Calculated properties

As measured, RuGe (P213) has a band gap of 0.15 eV (B20 cubic, ceramic, electrical resistivity). Within GLLB-SC, B20 RuGe is found to have a calculated bandgap E_g from the GLLB-SC potential of 0.14 eV.